Calculated properties

With r2SCAN+rVV10, we obtain for MgSb₄Te₇ (P3̄m1, #164) a mean atomic volume of 31.8 A^3/atom.
With r²SCAN, we obtain for Cu2SiS3 (Imm2) a B/G of 2.32, a speed of longitudinal sound waves of 5.92 km/s, a transverse sound velocity of 3.10 km/s, a mean sound velocity vm of 3.47 km/s, a Debye temperature θD of 398 K and a κ_min of 1.0 W/m·K.
With r²SCAN, we obtain for Cs3NaPu2O9 (P-3m1) an energy above the ground-state hull of 53 meV atom⁻¹, a cohesive energy (E_coh) of 4.60 eV per atom, a ρ_calc of 6.68 g/cc and a ΔHf (incl. SOC) of -2.326 eV per atom.
Calculations on Sc₂PtZn₃ (Fmmm, #69) with r²SCAN yield a hyperbolic bandwidth of 0.00 eV and an avg. Im ε_inter for λ from 800 to 2500 nm of 39.
Experiment gives Pb4(BO3)2(SO4) (P21/c) a volume of 14.55 Å³/atom (294 K, diffraction). Calculations on Pb4(BO3)2(SO4) (P21/c) with r2SCANh yield a mean atomic volume of 14.7 A^3/atom.
With r2SCAN+rVV10, we obtain for C9H12O8Zn (P-1) an energy above the ground-state hull of 140 meV atom⁻¹, a cohesive energy (E_coh) of 4.75 eV per atom and a ρ_calc of 1.92 g/cc.
Calculations on MgTiPd₆ (P4/mmm, #123) with r²SCAN yield an interband ε2 at 3 eV of 16 and an interband ε2 at 5 eV of 5.4.
With r²SCAN, we obtain for the (100) surface of LaPdSiN (P4/nmm) (ending in LaPdSiN over LaPdSiN) a half the trace of the surface stress tensor (tensile positive) of 0.4 N/m.